Simulation summary

r²SCAN predicts that SrMg$_4$Ni (Pmma, orthorhombic) has a magnitude of e²qQ/h at the Ni site of 5.40 MHz and a highest Ni NQR frequency of 2.73 MHz.

r²SCAN predicts that SnP$_4$O$_{11}$ (P2$_1$/c, monoclinic) has a calculated band gap E$_g$ of 4.77 eV.

HSE predicts that a lithium–gallium defect pair (Li$_{\mathrm{Zn}}$–Ga$_{\mathrm{Zn}}$) in InGaZnO$_4$ (P2/m, monoclinic) (compositionally ordered alloy) has a total magnetic moment in charge state +1 of 1 μ_B and a total magnetic moment in charge state 0 of 0 μ_B.

r²SCAN gives a (110)-oriented surface of L21 Fe$_2$VGa (top layer Fe$_2$VGa, then Fe$_2$VGa) an electron work function of 4.74 eV.

rSCAN gives SnSi3 (Pmma) (-3% uniaxial strain along [001]) a calculated band gap E$_g$ of 0.00 eV.

rVV10 gives ZrWSSe$_3$ (P3m1, trigonal) a lowest q = 0 optical phonon frequency ν$_{opt}$ (minus sign if imaginary) of 19.84 cm⁻¹.

r²SCAN gives GdYO3 (Pnma) a CBM effective mass of 31.00 m₀.

HSE gives CdZnSe$_2$ (P3m1, trigonal) a calculated min. direct gap of 1.76 eV, a calculated SOC-corrected band gap of 1.62 eV and a calculated spin-orbit-corrected direct band-gap energy of 1.62 eV. Experiment gives CdZnSe2 (alloy, F-43m) a band gap of 2.1 eV (experimental value quoted from Adachi's 2009 compilation).

r²SCAN gives the (100) surface of Ti2ON (P4/mmm) (ending in half a plane of TiO over TiN) an azimuthally averaged tensile surface stress of 2.0 N/m.

HSE gives La$_2$BeGeO$_6$ (Fm$\bar{3}$m, cubic) a magnetization M of 0.00 μB/atom.

r²SCAN gives SrMgPd2Si2 (P-3m1) a calculated band gap E$_g$ of 0.00 eV.

r²SCAN predicts that NaBa$_3$Tc$_2$O$_9$ (P$\bar{3}$m1, trigonal) has a calculated band gap E$_g$ of 0.00 eV.

r2SCAN+rVV10 predicts that melt-quenched amorphous Zr$_{0.65}$Ta$_{0.29}$Hf$_{0.06}$O$_{2.15}$ (remark: a learned potential made the glass) has a ⟨Z*⟩ of Hf of 5.17 e, a ⟨Z*⟩ of O of -2.54 e, a ⟨Z*⟩ of Ta of 5.91 e and a ⟨Z*⟩ of Zr of 5.28 e.

r²SCAN predicts that Sr$_2$NiCu$_3$Si$_2$ (P3m1, trigonal) has an electric field gradient V$_{zz}$ at Ni of 4.75 ×10²¹ V/m², an asymmetry parameter of the electric field gradient at Ni of 0.00, a magnitude of e²qQ/h at the Ni site of 18.6 MHz and a highest Ni NQR frequency of 9.30 MHz.

r²SCAN predicts that BaGa$_2$AlGe (Imm2, orthorhombic) has a Bader volume averaged over Ba sites of 26.2 Å3, a Bader volume averaged over Ga sites of 22.3 Å3, a Bader volume averaged over Al sites of 14.8 Å3 and a Bader volume averaged over Ge sites of 28.2 Å3.

r2SCAN+SOC gives BiTeS (C2/m, monoclinic) (remark: The undoped crystal's own electrons and holes change the coefficient by 10 μV/K or more up to 10²⁰ per cm³ at 300 K, up to 10²⁰ at 600 K and up to 10²¹ at 900 K, and the second set's often at heavier doping and lower temperature too. Those values, of which some even have their sign reversed, hang on the overlap, and on giving electrons and holes the same relaxation time. r2SCAN can close a real gap. HSE06 gives these bands no gap) a S (undoped, highest-σ direction, 300 K) of -118 μV/K, a S (undoped, highest-σ direction, 600 K) of -165 μV/K, a S (undoped, highest-σ direction, 900 K) of -168 μV/K, a thermopower S at room temperature (undoped, direction of second-highest electrical conductivity) of 46 μV/K, a thermopower S at 600 K (undoped, direction of second-highest electrical conductivity) of 79 μV/K and a thermopower S at 900 K (undoped, direction of second-highest electrical conductivity) of 100 μV/K.